Computed values

Calculations on SnF4 (I41/a) with DFT-r2SCAN yield a me* in the ab plane of 0.61 mₑ and a me*[001] of 0.46 mₑ.

With r2SCAN+rVV10, we obtain for SmPtGeBr7 (P-1) (remark: 4f moments left out) a magnetic moment of 0.00 μB per atom.

Calculations on orthorhombic PbBiCu4FeS6 (Pmc21) with r2SCAN shifted to the HSE06 gap yield a calculated absorption onset relative to the band gap of 0.14 eV, a photon energy hν at the 10 per micron onset of direct absorption of 1.80 eV, an α_dir(589 nm) of 19 per μm and a limiting efficiency of a 0.5-micrometre-thick solar cell based on the direct absorption spectrum of 28.2 %.

Calculations on orthorhombic NbInSn intermetallic (Fddd) with DFT-r2SCAN yield a mass density of 7.80 g cm⁻³, a decomposition energy ΔEd (compound minus competing phases) of 65 meV/atom, a cohesive energy Ec of 4.10 eV atom⁻¹ and a density of states at the Fermi level of 0.46 per eV per atom.

Calculations on MgZn7Se8 (F-43m) with GW (G0W0 from r2SCAN) yield a quasiparticle weight at the valence band maximum of 0.78, a quasiparticle weight at the conduction band minimum of 0.81 and a bandgap calculated with spin–orbit coupling (SOC) of 2.69 eV.

Calculations on hexagonal Eu2IrGa3 intermetallic (P63/mmc) with DFT-r2SCAN yield an interband contribution to ε2 at 3 eV of 13 and an interband contribution to ε2 at 5 eV of 7.9.

Calculations on tetragonal K4IrO5 (potassium iridium oxide) (I4) with DFT-r2SCAN yield a volume of 17.4 Å^3/atom.

In the lab, LaAlO3 (Pm-3m) shows a volume of 11.11 Å³/atom (diffraction). With DFT-r2SCAN, we obtain for cubic LaAlO3 (Pm-3m) a volume of 10.9 Å^3/atom.

In experiments on CuMoO4 (P-1), the volume is 12.68 Å³/atom (diffraction). With r2SCAN+U, we obtain for monoclinic copper molybdate (CuMoO4) (P21) a volume of 11.6 Å^3/atom.

Calculations on cubic Pt3Al intermetallic (Pm-3m) (+1.6% biaxial strain in the (110) plane, other dimensions held) with DFT-HSE06 yield a density of states within about 0.2 eV of the Fermi energy of 0.580 states/eV per atom, a mean Fermi velocity ⟨vF⟩ of 4.491 10⁵ m/s, an energy relative to the unstrained structure of 12.29 meV/atom and an avg. in-plane stress (+ = tension) of 8.240 GPa.

With DFT-HSE06, we obtain for the yttrium-sulfur pair (Y_Hf–S_O) in monoclinic hafnium oxide (P21/c) (remark: a level of S_O–Y_Hf may be missing) a pair binding energy for EF at midgap (positive means attraction) of 0.23 eV, a pair binding energy for EF at the CBM (positive means attraction) of 0.11 eV and a pair binding energy for neutral pair from neutral constituents (positive means attraction) of 1.65 eV.

Calculations on monoclinic YLiGa intermetallic (C2/m) with r2SCAN+rVV10 yield a calculated band gap Eg of 0.00 eV.

With r2SCAN+rVV10, we obtain for the 57Fe Mössbauer parameters of monoclinic C10H16FeN6O2 (Cc) a Fe isomer shift δ (vs. α-Fe) of -0.34 mm/s, a ΔEQ(Fe) of 0.96 mm/s, a zz component of the Fe electric-field-gradient tensor in its principal axis system of 5.41 ×10²¹ V/m² and an EFG asymmetry (Fe) of 0.65.

With r2SCAN+rVV10, we obtain for the Hf2Si(211)/RbSmS2(0001) interface a minimum interfacial distance of 3.73 Å and an interface dipole of 2.20 eV.

With r2SCAN + spin-orbit coupling, we obtain for electrons in the conduction band of tetragonal LaZnSbO (P4/nmm) (remark: The undoped crystal's own electrons and holes change the coefficient by 10 μV/K or more up to 10¹⁹ per cm³ at 300 K, up to 10¹⁹ at 600 K and up to 10²⁰ at 900 K, and the second set's often at heavier doping and lower temperature too. Those values hang on the gap, and on giving electrons and holes the same relaxation time. r2SCAN can close a real gap. HSE06 gives these bands a gap of 0.36 eV) a (PF/τ)_max (600 K, abs(S) ≥ 100 μV/K) of 7.8 ×10¹⁰ W/(m K² s).

With DFT-r2SCAN, we obtain for orthorhombic WMnB (tungsten manganese boride) (Pnma) a compression modulus of 307 GPa.